[HSE06] Rb4AgBr3 (Cmmm): theoretical minimum direct energy gap = 2.53 eV, bandgap calculated with spin–orbit coupling (SOC) = 2.52 eV
[r²SCAN+rVV10] orthorhombic niobium oxide trifluoride (Cmcm): theoretical minimum direct energy gap = 3.05 eV
[HSE06] triclinic dichloroquinacridone (P-1): theoretical minimum direct energy gap = 2.18 eV, bandgap calculated with spin–orbit coupling (SOC) = 2.04 eV
[HSE06+D3] WSeS (P-6m2): theoretical minimum direct energy gap = 1.43 eV, bandgap calculated with spin–orbit coupling (SOC) = 1.10 eV, theoretical density = 9.05 g/cc, energy above the lowest-energy combination of other phases = 25 meV per atom [lab value: WSeS (P3m1): optical gap = 1.84 eV (film, 1 layer, photoluminescence band centre); WSeS (alloy, P63/mmc): optical gap = 1.77 eV (1 layer, micro-photoluminescence peak)]
[r2SCAN] tetragonal Zn3CaS4 (P-42_1m): theoretical minimum direct energy gap = 2.44 eV
[HSE06] triclinic rubidium bichromate: theoretical minimum direct energy gap = 4.28 eV, bandgap calculated with spin–orbit coupling (SOC) = 4.27 eV
[r2SCAN] rhombohedral IrLi6O6 (R-3): theoretical minimum direct energy gap = 1.10 eV, bandgap calculated with spin–orbit coupling (SOC) = 0.85 eV
[HSE06] orthorhombic Bi3TlO4Cl2 (Amm2): theoretical minimum direct energy gap = 2.78 eV, bandgap calculated with spin–orbit coupling (SOC) = 2.12 eV, theoretical smallest direct gap including spin–orbit coupling (SOC) = 2.50 eV
[HSE06] trigonal MgYKBr6 (P-31c): theoretical minimum direct energy gap = 5.55 eV, bandgap calculated with spin–orbit coupling (SOC) = 5.39 eV, theoretical smallest direct gap including spin–orbit coupling (SOC) = 5.39 eV
[HSE06] orthorhombic AlS2H (Cmc2_1): theoretical minimum direct energy gap = 2.83 eV, bandgap calculated with spin–orbit coupling (SOC) = 2.83 eV
[HSE06] rhombohedral HgCs6Cl8 (R-3): theoretical minimum direct energy gap = 4.44 eV, bandgap calculated with spin–orbit coupling (SOC) = 4.37 eV, theoretical smallest direct gap including spin–orbit coupling (SOC) = 4.41 eV
[HSE06] monoclinic SrB2Se4 (Cc): theoretical minimum direct energy gap = 3.25 eV, bandgap calculated with spin–orbit coupling (SOC) = 3.01 eV
[HSE06] monoclinic CaBO3H (P2_1): theoretical minimum direct energy gap = 6.50 eV, bandgap calculated with spin–orbit coupling (SOC) = 6.40 eV
[r²SCAN+rVV10] γ-palladium dichloride (P2_1/c): theoretical minimum direct energy gap = 1.13 eV
[HSE06] tetragonal InMn2AgS4 (I-42m): theoretical minimum direct energy gap = 2.64 eV
[HSE06] trigonal CrLiRbO4 (P31c): theoretical minimum direct energy gap = 4.49 eV
[HSE06] Ag2CdSnTe3S (Cm): theoretical minimum direct energy gap = 0.66 eV
[HSE06] monoclinic FrAs2 (C2/m): theoretical minimum direct energy gap = 1.34 eV, bandgap calculated with spin–orbit coupling (SOC) = 0.98 eV, theoretical smallest direct gap including spin–orbit coupling (SOC) = 1.33 eV
[HSE06] orthorhombic PtFr2P2 (Cmcm): theoretical minimum direct energy gap = 1.81 eV, bandgap calculated with spin–orbit coupling (SOC) = 1.52 eV, theoretical smallest direct gap including spin–orbit coupling (SOC) = 1.76 eV
[r²SCANh] Gd3Ga5O12 (Ia-3d): theoretical minimum direct energy gap = 5.01 eV [lab value: band gap = 5.66 eV (single crystal, spectroscopic ellipsometry and transmittance)]
[HSE06] monoclinic CoCuAg2O4 (P2/m): theoretical minimum direct energy gap = 1.87 eV
[HSE06] orthorhombic strontium trisulfide (Aea2): theoretical minimum direct energy gap = 1.96 eV
[HSE06] tetragonal Ca4Sb2S (I-42d): theoretical minimum direct energy gap = 1.76 eV, bandgap calculated with spin–orbit coupling (SOC) = 1.59 eV, theoretical smallest direct gap including spin–orbit coupling (SOC) = 1.59 eV
[HSE06] orthorhombic RhBaOF4 (Pbcm): theoretical minimum direct energy gap = 0.83 eV
[G0W0 from r²SCAN] rhombohedral sodium indate (R-3m), at the r²SCAN equilibrium geometry: theoretical minimum direct energy gap = 4.34 eV [lab value: band gap = 3.9 eV (rhombohedral delafossite, powder, diffuse reflectance spectroscopy)]
[HSE06] orthorhombic ScFrO2 (Pna2_1): theoretical minimum direct energy gap = 4.61 eV, bandgap calculated with spin–orbit coupling (SOC) = 4.60 eV, theoretical smallest direct gap including spin–orbit coupling (SOC) = 4.60 eV
[HSE06] monoclinic Zn2Cs2S3 (C2/m): theoretical minimum direct energy gap = 3.06 eV, bandgap calculated with spin–orbit coupling (SOC) = 3.04 eV
[r²SCAN+rVV10] monoclinic sodium monouranate (C2/m): theoretical minimum direct energy gap = 2.24 eV
[HSE06] monoclinic AuSbO3 (C2/m): theoretical minimum direct energy gap = 0.51 eV, bandgap calculated with spin–orbit coupling (SOC) = 0.44 eV, theoretical smallest direct gap including spin–orbit coupling (SOC) = 0.44 eV
[HSE06] cubic Os2Sc2Hg3BaO12 (Pn-3): theoretical minimum direct energy gap = 1.48 eV
[GW (G0W0 from r²SCAN)] ZnS2O6F2 (P-3): theoretical minimum direct energy gap = 10.14 eV, spectral weight of the quasiparticle peak at the VBM = 0.82, Z factor at the conduction band edge = 0.87, bandgap calculated with spin–orbit coupling (SOC) = 9.32 eV, theoretical smallest direct gap including spin–orbit coupling (SOC) = 10.13 eV
[r2SCAN] PbZrO4 (I41md): theoretical minimum direct energy gap = 1.31 eV, bandgap calculated with spin–orbit coupling (SOC) = 1.34 eV